At the HSE06 hybrid DFT level, PbCu2O2 (space group I41/amd) shows a calculated bandgap energy of 1.71 eV. Experimentally, PbCu2O2 (C2/c) has a band gap of 1.7 eV (powder, optical measurement). At the r2SCAN meta-GGA level, CuZn$_2$Ga$_6$ (space group No. 146) shows an interband imaginary permittivity ε″ at 3 eV of 7.8 and an interband imaginary permittivity ε″ at 5 eV of 2.6. At the r2SCAN meta-GGA level, BaMnGe (space group No. 129) shows an interband imaginary permittivity ε″ at 3 eV of 11 and an interband imaginary permittivity ε″ at 5 eV of 7.2. At the HSE06 hybrid DFT level, CuAlTeS (space group No. 9) shows a calculated direct band gap of 2.49 eV. According to Boltzmann equation in the hybrid HSE06, ZnCN2 (space group I-42d) has a wave-like tunneling fraction of κ$_L$ at 300 K from the Boltzmann transport equation with HSE06 of 3.89 %, a ratio of maximum to minimum directional lattice thermal conductivity at 300 K from the Boltzmann transport equation with HSE06 of 1.11, a HSE06-BTE phonon thermal conductivity at 300 K, minimised over all directions of 7.63 W/mK, a HSE06-BTE average phonon linewidth normalized by frequency at 300 K of 1.94 %, a HSE06-BTE ⟨κ$_l$⟩ at 300 K of 7.90 W/mK and a directionally averaged HSE06 κ$_L$ at 300 K with 20 nm grains of 2.68 W/mK. According to r2SCAN meta-GGA, Ti$_2$CrNiRh$_2$Al$_2$ (space group No. 115) has a main component V$_{zz}$ of the EFG tensor at Al of -0.54 ×10²¹ V/m², an Al quadrupolar asymmetry parameter η$_Q$ of 0.77, an Al quadrupolar coupling magnitude of 1.91 MHz and a highest pure quadrupole resonance frequency of aluminum of 0.524 MHz. According to r2SCAN meta-GGA, ScHf$_2$Pd$_9$ (space group No. 123) has a real part of the dielectric constant at a wavelength of 633 nm of 34 and an ε$_2$ at 633 nm of 32. According to DFT (PBEsol), ordered Sc$_{0.25}$Al$_{0.75}$N (space group No. 160) (+0.75% isotropic strain within the (0001) plane) has a total (electronic + ionic) dielectric constant of 10.2. As measured, Sc0.25Al0.75N (wurtzite, P63mc) has a static permittivity of 12.5 (film, along c, impedance spectroscopy). According to r2SCAN+rVV10, AgCuSnTe$_3$ (space group No. 11) has a mean atomic volume of 26.0 Å3/atom. At the DFT (PBEsol) level, a (110)-oriented surface of Sc$_2$HfIn$_3$ (space group No. 123) (slab thickness = 8.9 Å) shows an average DOS within approximately ±0.2 eV of the Fermi level of 0.989 states/eV per atom. At the r2SCAN meta-GGA level, Sr2Pd4Al5 (space group Pnma) shows a 4d orbital population per Pd atom (occupied states) of 9.4, a centre of gravity of the occupied Pd 4d states with respect to the Fermi energy of -3.70 eV, a 3p orbital population per Al atom (occupied states) of 2.3 and a centre of gravity of the occupied Al 3p states with respect to the Fermi energy of -3.20 eV. According to r2SCAN meta-GGA, KB$_3$Se$_5$ (space group No. 18) has a mean atomic volume of 24.9 Å3/atom.